| formula | space group | case | method | remark | result | experiment |
|---|---|---|---|---|---|---|
| MgGaAlTe2Se2 | No. 1 | - | r2SCAN+rVV10 | - | effective mass of electrons 0.45 m0 | - |
| CoMnF6 | No. 2 | - | r2SCAN+U | - | density ρ 3.23 g cm⁻³; energy relative to competing phases 56 meV/atom | - |
| AgBi2F12 (001) | No. 2 | F termination above F and BiF, from the bulk band edges | r2SCAN+rVV10 | - | surface ionization potential (IP) 9.8 eV | - |
| VFe3Al2 | No. 65 | - | r²SCAN | - | volume per atom 12 Å³/atom | - |
| Co2InSnO6 | No. 146 | - | r2SCAN+U | - | electron occupation of the 3d subshell per cobalt atom 7.1; normalized first moment of the occupied Co 3d projected density of states about the VBM -2.36 eV; electron occupation of the 5s subshell per indium atom 0.5; normalized first moment of the occupied In 5s projected density of states about the VBM -5.30 eV; electron occupation of the 5p subshell per indium atom 0.7; normalized first moment of the occupied In 5p projected density of states about the VBM -3.91 eV | - |
| Ca3Al2N4 | No. 52 | T = 300 K | r²SCAN | - | intragranular κ_lat along the a axis (grain size 100 nm) 3.2 W/(m K); grain-interior phonon thermal conductivity parallel to b at 100 nm grain size 4.6 W/(m K); lattice thermal conductivity along the c axis within a single 100 nm grain 2.7 W/(m K) | - |
| LiGe | No. 123 | - | r²SCAN | - | ω_p,mid/ω_p,max (principal values) 1; fraction of incident solar radiation absorbed by a flat surface 16 %; visible light transmittance of a film 10 nm thick 26 %; −ε_1/ε_2 at 633 nm 2.09; optical reflectance for 633 nm light 87 %; difference in reflectivity between polarization directions at a wavelength of 633 nm 0 points | - |
| KSmF4 | No. 62 | - | r2SCAN+SOC | - | largest atomic spin magnetic moment 4.772 μ_B; maximum on-site orbital magnetic moment (absolute value) 0.608 μ_B | - |
| monoclinic HfO2 | P21/c | In on Hf's site next to Sr on Hf's site | HSE | the host may rearrange around In_Hf–Sr_Hf(+2); the host may rearrange around Sr_Hf(+2) | binding energy of the complex ((In_Hf–Sr_Hf)^{2+} formed from In_Hf^{0} + Sr_Hf^{2+}, > 0 is attractive) 0.28 eV | - |
| CaMnNiAs2 | No. 119 | - | r2SCAN+SOC | - | spin magnetisation 0.45 T | - |
| Li2DyIO6 | No. 148 | - | r²SCAN | 4f levels left out | E_hull 0.0 meV/atom; density ρ 5.75 g cm⁻³; formation enthalpy with spin-orbit coupling -1.909 eV atom⁻¹ | - |
| Sr2Nb2O7 | No. 36 | - | HSE | - | computed min. direct gap 4.41 eV; computed fundamental gap including spin–orbit effects 4.20 eV | band gap = 3.87 eV (layered perovskite, powder, UV-vis diffuse reflectance spectroscopy), band gap = 3.9 eV (layered perovskite) |
| ScZr3Mo8 | No. 160 | - | r²SCAN | - | real part of the relative permittivity at 633 nm -1.8; ε″(633 nm) 40 | - |
| Rb2NaInO3 | No. 67 | - | r²SCAN | - | electron effective mass m_n* (density of states) 0.35 m0; conduction band effective density of states N_c at 300 K 5.2e+18 cm^-3; gap to the next-higher conduction band 2.61 eV; effective hole mass 4.5 m0; hole density-of-states effective mass 6.4 m0; effective valence band density of states (300 K) 4.1e+20 cm^-3 | - |
| NbVN2 | Pmc21 | - | HSE | doubtful: it includes the strain energy of another functional's geometry | formation enthalpy -1.2 eV atom⁻¹ | - |
| UVB4 | Pbam | - | r²SCAN | - | elastic stiffness C11 531 GPa; elastic stiffness C12 31.6 GPa; elastic stiffness C13 137 GPa; elastic stiffness C22 533 GPa; elastic stiffness C23 140 GPa; elastic stiffness C33 352 GPa | - |
| MgCu2GeSe4 | No. 121 | - | HISS | - | computed bandgap energy 1.7 eV | - |
| Sc9MgZr2 | No. 123 | - | r²SCAN | - | free-carrier plasma frequency 1.95 eV; root-mean-square Fermi velocity 1.79 ×10⁵ m/s; λ × ρ_0 25.5 ×10⁻¹⁶ Ω m²; ħω_p,min 1.62 eV; ħω_p (max) 2.10 eV; resistivity scaling figure of merit ρλ for the best axis 22.9 ×10⁻¹⁶ Ω m² | - |
| GdCo4B | P6/mmm | - | r²SCAN | - | 450 nm reflectance 54 %; 550 nm reflectance 56 %; 633 nm reflectance 59 %; 650 nm reflectance 59 % | - |
| HoBe3As3 | No. 148 | - | r²SCAN | - | mean Bader effective charge Q_B of Ho 1.74 e; mean Bader effective charge Q_B of Be 1.57 e; mean Bader effective charge Q_B of As -2.16 e | - |
| LiTaF6 | No. 225 | at the lattice parameters of LiVF6 | r²SCAN | - | lowest optical phonon frequency at Γ (imaginary shown as negative) -92.22 cm-1; average ε_∞ 2.077; mean long-wavelength refractive index 1.441; extraordinary minus ordinary refractive index 0.000 | - |
| Rb2Ba22Si8O39 | No. 10 | - | r²SCAN | - | bulk elastic modulus 76 GPa | - |
| C18H14MnN8O4 | No. 2 | - | r2SCAN+rVV10 | - | formation enthalpy -0.1 eV atom⁻¹ | - |
| C6H4INO | No. 4 | - | DD-PBE0 | - | computed bandgap energy 2.5 eV | - |